DFT results

| compound | symmetry | theory | bulk modulus B0 [GPa] | experiment |
|---|---|---|---|---|
| Rb3ScSb2Te6 | C2/m | r2SCAN+rVV10 | 32 | - |
| HoVO4 | I41/amd | vdW-DF-cx | 143 | bulk modulus = 143 GPa (powder, high-pressure X-ray diffraction in argon) |
| Ti2NSb | R3m | DFT-PBEsol | 158 | - |
| ZrInSn | Cmcm | DFT-r2SCAN | 90 | - |
| Pd2Au8Ag | C2/m | PET-OMat-S (machine-learned potential) | 136 | - |
| Li3Mg12FeO16 | Im-3m | r2SCAN+U | 153 | - |
| La8IrIn3 | P6_3mc | DFT-r2SCAN | 40 | - |
| BeCu2PbSe4 | I-42m | PET-OMAD-S (machine-learned potential) | 61 | - |
| Fe4Zn5 | I4/mmm | DFT-r2SCAN | 126 | - |
| Ca2Ir7Al12 | P-6 | DFT-r2SCAN | 143 | - |
| Ti3SiCN | P-3m1 | DFT-r2SCAN | 206 | - |
| Mo2RhPt | Pmm2 | DFT-r2SCAN | 294 | - |
| GaTi4Ge2SbO16 | Pmma | r2SCAN+rVV10 | 226 | - |
| SiI2 | R-3m | r2SCAN+D4 | 16 | - |
| V4ZnC2As | P-6m2 | DFT-PBEsol | 189 | - |
| MgYIr2Ga2 | P-3m1 | DFT-HSE06 | 120 | - |
| MgTaNi2 | P4/mmm | DFT-r2SCAN | 127 | - |
| CaScPt | Pnma | DFT-r2SCAN | 69 | - |
| Ti2AlC MAX phase | - | PBE+D3 | 149 | bulk modulus = 144 GPa (MAX phase) |
| Y5Sc4Ir4 | I4/m | DFT-r2SCAN | 88 | - |
| GaTi21O11 | R3m | DFT-r2SCAN | 194 | - |
| Co4Ga | I4/m | DFT (LDA) | 235 | - |
| NaGe6 | Cmcm | DFT-PBEsol | 52 | - |
| Ca6Cu2Sn7 | C2/m | DFT-r2SCAN | 48 | - |